At the PET-OMat-S (machine-learned potential) level, Nb2Ni2GeSi (Pmc21) shows an incompressibility of 194 GPa. According to r2SCAN+rVV10, tetragonal Li3In2AlTe6 (I-42d) has an incompressibility of 29 GPa. According to GGA-PBEsol, orthorhombic V3PtB4 (Pmmm) has an incompressibility of 283 GPa. At the r²SCAN level, two-layer pseudowollastonite (CaSiO3) (C2/c) shows an incompressibility of 89 GPa. In the lab, CaSiO3 (C2/c) shows a bulk modulus of 81 GPa (single crystal, single-crystal XRD in diamond anvil cell to 10 GPa). According to r²SCAN, monoclinic Sr2V3O9 (Cc) has an incompressibility of 90 GPa. At the r²SCAN level, tetragonal Ti4BTe2 (I4/m) shows an incompressibility of 81 GPa. At the GGA-PBEsol level, monoclinic In3AlPNSb2 (Pm) shows an incompressibility of 61 GPa. At the r²SCAN level, Fe13Ge3 (Pm-3m) shows an incompressibility of 148 GPa.